| Formula | Space group | System | Theory | Remark | Result | experiment |
|---|---|---|---|---|---|---|
| a-W50Ta5Si8B37 | - | - | r2SCAN | a learned potential made the glass; this method failed its lab check | total thermal conductivity (300 K) 4.64 W/m-K; 300 K electronic heat conductivity λ_e 4.16 W/m-K; lattice thermal conductivity at 300 K 0.48 W/m-K | - |
| HfS2 | P63/mmc | Al on Hf's site | r2SCAN+rVV10 with HSE06 band edges | - | trap level E_t − E_v (0/-1) 0.41 eV; trap depth E_c − E_t (0/-1) 1.47 eV | - |
| NbS2Br2 | C2/m | - | r2SCAN+rVV10 | - | phonon cut-off frequency ν_max 595 cm^-1; average phonon frequency ⟨ω⟩ 211 cm^-1; θ_D (from mean phonon frequency) 406 K; maximum phonon gap width Δω_max 222 cm^-1; vibrational zero-point energy 39.3 meV atom⁻¹; c_v at 298 K 0.353 J/g·K | - |
| Ho5SiS5 | Cm | - | r2SCAN | - | shear modulus 50 GPa; Young's modulus (Y) 122 GPa | - |
| HfTi2SnS8 | P3m1 | neutral O interstitial, pure-element reservoirs, 36-atom supercell | HSE06+D3(BJ) | doubtful: it includes the strain energy of another functional's geometry | E_form -0.82 eV | - |
| CdSiP2 | I-42d | (100)-plane biaxial strain: +1% | r2SCAN | - | lowest zone-center optical phonon frequency (negative if imaginary) 70.10 cm^-1; orientationally averaged electronic relative permittivity ε_r,∞ 9.644; long-wavelength index of refraction (isotropic average) 3.106 | unstrained CdSiP2 (I-42d): refractive index 3.414 (at 632.8 nm, in the basal plane, 300 K) |
| KAc2UO6 | Pnnm | - | r2SCAN+U | - | 6d-projected electron count per U site in the occupied bands 1.6; centre of gravity of the occupied U 6d states with respect to the top of the valence band -3.80 eV; 5f-projected electron count per U site in the occupied bands 2.5; centre of gravity of the occupied U 5f states with respect to the top of the valence band -1.55 eV; 2p-projected electron count per O site in the occupied bands 4.7; centre of gravity of the occupied O 2p states with respect to the top of the valence band -2.81 eV | - |
| KNaCaSn | F-43m | - | r2SCAN | - | 3p-projected electron count per K site in the occupied bands 6.0; centre of gravity of the occupied K 3p states with respect to the top of the valence band -15.48 eV; 5s-projected electron count per Sn site in the occupied bands 1.7; centre of gravity of the occupied Sn 5s states with respect to the top of the valence band -6.24 eV; 5p-projected electron count per Sn site in the occupied bands 4.4; centre of gravity of the occupied Sn 5p states with respect to the top of the valence band -0.83 eV | - |
| R-3c Ga2O3(0001) on P3121 AlPO4(0001) | - | - | r2SCAN+rVV10 | - | shortest nearest-neighbor distance across the interface 1.74 Å; interface dipole barrier -2.39 eV | - |
| ordered In0.25Al0.75As | I212121 | - | DD-PBE0 | - | calculated largest gap near E_F 1.939 eV; calculated E_gap (HOMO-LUMO) 1.939 eV | - |
| PtSO4 | Cc | - | r2SCAN+rVV10 | - | 5d-projected electron count per Pt site in the occupied bands 8.4; centre of gravity of the occupied Pt 5d states with respect to the top of the valence band -1.25 eV; 3p-projected electron count per S site in the occupied bands 1.2; centre of gravity of the occupied S 3p states with respect to the top of the valence band -8.13 eV; 2p-projected electron count per O site in the occupied bands 4.8; centre of gravity of the occupied O 2p states with respect to the top of the valence band -5.05 eV | - |
| YPdSi2 | Pnma | - | r2SCAN | - | average Bader volume of Y 15.2 Å^3; average Bader volume of Pd 19.9 Å^3; average Bader volume of Si 17.8 Å^3 | - |
| SrMnO3 | C2221 | - | r2SCAN | - | Curie-Weiss temperature θ_CW -389 K | - |
| Ba2PdP3 | P21/c | - | r2SCAN+rVV10 | - | barium 5d density of states at the Fermi energy per eV per barium atom 0.27; palladium 4d density of states at the Fermi energy per eV per palladium atom 0.32; phosphorus 3p density of states at the Fermi energy per eV per phosphorus atom 0.45 | - |
| SrRhIrGe2 | P4/nmm | - | r2SCAN | - | C11 171 GPa; C12 111 GPa; C13 107 GPa; C33 166 GPa; C44 50.2 GPa; C66 48.1 GPa | - |
| Sc2Pt4AlSn | Amm2 | - | r2SCAN | - | product of resistivity and electron mean free path along the least favourable axis 41.0 ×10⁻¹⁶ Ω m² | - |
| Ba2CaMgPb2 | Pmc21 | 1/1 superlattice | HSE06 | - | calculated E_gap 0.36 eV | - |
| NiCu6Au12 | R-3 | - | r2SCAN | - | nickel 3d density of states at the Fermi energy per eV per nickel atom 1.28; copper 3d density of states at the Fermi energy per eV per copper atom 0.093; gold 5d density of states at the Fermi energy per eV per gold atom 0.090 | - |
| YAsS | Pnma | - | HSE06 + SOC | - | n_i at 300 K 1.7e+18 cm^-3; n_i at 600 K 9.3e+18 cm^-3; n_i at 900 K 2e+19 cm^-3 | - |
| C49 TiSi2 | Cmcm | +1% biaxial strain in the (100) plane | PBEsol | - | average volume per atom 14.1 Å^3/atom | unstrained TiSi2 (Fddd): volume 14.14 Å³/atom (diffraction) |
| a-In40O60 | - | S dopant on an O site, mean of the individual site values | HSE06 | this method failed its lab check; a learned potential made the glass | trap level E_t − E_v (+1/0) 1.02 eV; trap depth E_c − E_t (+1/0) 1.10 eV; trap level E_t − E_v (+2/0) 1.78 eV; trap depth E_c − E_t (+2/0) 0.34 eV | - |
| MgIn2Se2Te2 | P1 | - | HSE06 | - | calculated direct gap E_g,dir 1.926 eV | - |
| MgCo6SbAs3 | P-6m2 | 121Sb Mössbauer spectrum | r2SCAN | - | Sb Mössbauer isomer shift with respect to InSb 3.17 mm/s; quadrupolar coupling constant at the Sb nucleus 1.48 mm/s; electric field gradient (EFG) V_zz at antimony nuclei -3.37 ×10²¹ V/m²; electric field gradient asymmetry η at the antimony nucleus 0.03 | - |
| BSeCl | Amm2 | ε_[010] = +2%, uniaxial | HSE06+BSE | - | lowest direct exciton binding energy 1.061 eV; E_opt (first bright exciton) 1.904 eV | - |
| V2RhC | R3m | - | HISS | - | calculated E_gap 0.00 eV | - |
| Sc4Pt2PdCu | R-3m | neutral Pd monovacancy, calculated in a cell of 32 atoms | PBEsol | - | density of states N(E) averaged over approximately E_F ± 0.4 eV 0.705 states/eV per atom | - |
| TiWCu | P4/nmm | - | LDA | doubtful: it includes the strain energy of another functional's geometry | formation enthalpy -0.12 eV atom⁻¹ | - |
| Cs2LiInBi2 | Ibam | - | r2SCAN+rVV10 | - | electric field gradient (EFG) V_zz at bismuth nuclei -50.3 ×10²¹ V/m²; electric field gradient asymmetry η at the bismuth nucleus 0.17; absolute value of the nuclear quadrupole coupling constant of bismuth 513 MHz; highest-frequency Bi NQR line 85.4 MHz | - |
| tetragonal SrHBr(001) with a tetragonal HgCdTe2(001) [zincblende (100)] overlayer | - | - | r2SCAN+rVV10 with HSE06 band edges | - | ΔE_v (HgCdTe2 relative to SrHBr) 1.86 eV; ΔE_c (HgCdTe2 relative to SrHBr) -2.48 eV | - |
| Zr3(AsO4)4(O2)2 | P-1 | - | r2SCAN | - | electron density-of-states effective mass 21 m_0; 300 K effective density of conduction-band states N_C 2.3e+21 cm^-3; energy separation to the next conduction band of the same spin 0.22 eV; effective hole mass 8.5 m_0; m*_DOS,h 9.3 m_0; VB effective density of states at 300 K 7.1e+20 cm^-3 | - |
| wurtzite-derived Zn2PN3 | - | - | r2SCAN | - | electric field gradient (EFG) V_zz at zinc nuclei 4.75 ×10²¹ V/m²; electric field gradient asymmetry η at the zinc nucleus 0.37; absolute value of the nuclear quadrupole coupling constant of zinc 14.0 MHz; highest-frequency Zn NQR line 4.09 MHz; electric field gradient (EFG) V_zz at phosphorus nuclei -4.79 ×10²¹ V/m²; electric field gradient asymmetry η at the phosphorus nucleus 0.66 | - |
| In2Se5 (11-2) | C2/m | top layer Se, then In | r2SCAN+rVV10 | - | outward relaxation of surface Se atoms relative to the slab center -0.01 Å | - |